First-principles data

Calculations on Hf3TaRh2 (P4/mmm) with r2SCAN meta-GGA yield a Ta-site Vzz of 28.3 ×10²¹ V/m², a Ta-site field-gradient asymmetry parameter of 0.00, a Ta NQCC (absolute value) of 2172 MHz, a highest zero-field quadrupole resonance frequency of the Ta nuclei of 465 MHz, a Rh-site Vzz of -5.38 ×10²¹ V/m² and a Rh-site field-gradient asymmetry parameter of 0.00. Calculations on orthorhombic silver niobate (Pbcm, orthorhombic) (geometry: r2SCAN) with G0W0 from r2SCAN yield a calculated minimum direct energy gap of 3.42 eV. In experiments on AgNbO3 (Pbcm), the band gap is 2.8 eV (polycrystal, UV-vis absorption). With r2SCAN meta-GGA, we obtain for Ta3W4Mo2 (P-3m1, trigonal) a number of 5d electrons per tantalum atom in filled states of 4.0, a band center ε_5d − EF of occupied Ta states of -2.26 eV, a number of 5d electrons per tungsten atom in filled states of 4.9, a band center ε_5d − EF of occupied W states of -2.41 eV, a number of 4d electrons per molybdenum atom in filled states of 5.2 and a band center ε_4d − EF of occupied Mo states of -2.57 eV. Calculations on K2Cu2NpS4 (C2/m) with r2SCAN meta-GGA yield an n-type DOS effective mass of 2.8 mₑ, a Nc at 300 K of 1.2e+20 per cm³, a separation between the lowest conduction band and the next one of the same spin of 0.01 eV, a separation between Ec↑ and Ec↓ of 0.74 eV, a mh* of 1.1 mₑ and a hole density-of-states effective mass of 1.9 mₑ. With r2SCAN+U, we obtain for Ca3Fe3SbSi2O14 (P321, trigonal) a formation energy relative to the convex hull of 42 meV per atom, a D_calc of 3.94 g/cc and an energy of formation including the spin-orbit interaction of -2.572 eV atom⁻¹. Calculations on a P-site vacancy (V_{P}) in magnesium silicon phosphide (Pna21, orthorhombic) (4a position with (x, y, z) = (0.1, 0.15, 0.4)) with DD-RSH-CAM (remark: further charges may be stable) yield a (+3/+2) triple donor level above the valence band of 0.55 eV, a (+3/+2) triple donor level below the conduction band of 2.17 eV, a (+2/+1) double donor level above the valence band of 0.66 eV, a (+2/+1) double donor level below the conduction band of 2.07 eV, a (+1/0) donor level above the valence band of 1.26 eV and a (+1/0) donor level below the conduction band of 1.47 eV. Calculations on Ca3ScRh8 (R3m, rhombohedral) with r2SCAN meta-GGA yield an avg. Bader charge (Ca) of 1.33 e, an avg. Bader charge (Sc) of 1.64 e and an avg. Bader charge (Rh) of -0.71 e. Calculations on electrons in the conduction band of Bi2Se2S (Immm, orthorhombic) with r2SCAN + spin-orbit coupling (remark: The undoped crystal's own electrons and holes change the coefficient by 10 μV/K or more up to 10¹⁸ per cm³ at 300 K, up to 10¹⁹ at 600 K and up to 10²⁰ at 900 K, and the second set's often at heavier doping and lower temperature too. Those values hang on the gap, and on giving electrons and holes the same relaxation time. r2SCAN usually makes a gap too narrow. HSE06 gives these bands a gap of 0.10 eV) yield a 300 K Seebeck coefficient when doped to 1e+18 carriers per cubic centimeter of -91 μV K⁻¹, a 300 K Seebeck coefficient when doped to 1e+19 carriers per cubic centimeter of -119 μV K⁻¹ and a 300 K Seebeck coefficient when doped to 1e+20 carriers per cubic centimeter of -72 μV K⁻¹.